Simulation summary

## CrH16C8O2Br2 (P-1), (011) surface, ending in H over 2 H, C, HC (out of H2C), HC, half a plane of H, C, H, O, H (out of H2C) and Br, from the bulk band edges
r2SCAN+rVV10 results
surface ionisation energy: 2.39 eV

## CaZnO2 (No. 33), zinc antisite on the calcium site, growth conditions most conducive to defect formation
r2SCAN with HSE06 band edges results
remark: Its formation energy is below zero at every Fermi level, so either the crystal takes up this defect in bulk, or a competing phase that would limit it isn't listed
defect formation energy of the 0 charge state for E_F at the valence band edge: -0.28 eV

## Fd-3m ZnGa2O4(100) on P63/mmc AgAlO2(10-10)
r2SCAN+rVV10 results
minimum distance across the interface d_min: 1.80 Å

## HfGa4C4 (No. 164)
DFT (r2SCAN) results
formation energy from the elements: 0.11 eV atom⁻¹

## LiAuS (No. 70)
DFT (r2SCAN) results
rigidity modulus: 13 GPa
Young's modulus of elasticity: 35 GPa

## crystalline HfSc on amorphous HfSiO4 with 7 O/nm² between them
r2SCAN with HSE06 band edges results
remark: a learned potential made the glass; doubtful
E_F − E_v at the interface: 5.039 eV

## Gd2Ti2O5Te2 (I4/mmm)
hybrid DFT (HSE06) results
theoretical band gap: 0.00 eV

## NaMgF3 (Cmcm)
DFT (r2SCAN) results
rigidity modulus: 38.7 GPa
Young's modulus of elasticity: 98.4 GPa
Poisson's ratio (μ): 0.27
density: 3.18 g/cm³
incompressibility K: 70.5 GPa
Ranganathan–Ostoja-Starzewski anisotropy index: 0.73
measured: bulk modulus = 54 GPa (powder, high-pressure XRD equation of state extrapolated to zero pressure); NaMgF3 (neighborite, Pnma): density = 3.058 g/cm³ (X-ray density); NaMgF3 (orthorhombic perovskite, Pnma): shear modulus = 46.7 GPa (single crystal, 298 K, isotropic average)

## CaAu4In5 (No. 12)
DFT (r2SCAN) results
reflectivity for light of wavelength 450 nm: 74 %
reflectivity for light of wavelength 550 nm: 76 %
reflectivity for light of wavelength 633 nm: 75 %
reflectivity for light of wavelength 650 nm: 75 %

## Rb3La2YS6 (No. 12)
hybrid DFT (HSE06) results
theoretical band gap: 3.40 eV

## BaSrCu2Ga2 (No. 164)
DFT-PBEsol results
lowest q = 0 optical phonon frequency ν_opt (minus sign if imaginary): 56.91 cm^-1
basal-plane ρ_e-ph at 300 K: 30.91 μΩ cm
phonon-limited electrical resistivity ρ_c at 300 K: 65.39 μΩ cm
electron-phonon mass enhancement parameter λ: 0.629
electron mean free path (EMFP) at 300 K: 3.933 nm

## NOClF4 (No. 108)
r2SCAN+rVV10 results
V_zz(N): -13.4 ×10²¹ V/m²
nitrogen electric field gradient (EFG) asymmetry parameter: 0.00
magnitude of the N quadrupole coupling constant: 6.62 MHz
maximum nitrogen nuclear quadrupole resonance (NQR) frequency: 4.96 MHz
V_zz(Cl): -75.8 ×10²¹ V/m²
chlorine electric field gradient (EFG) asymmetry parameter: 0.02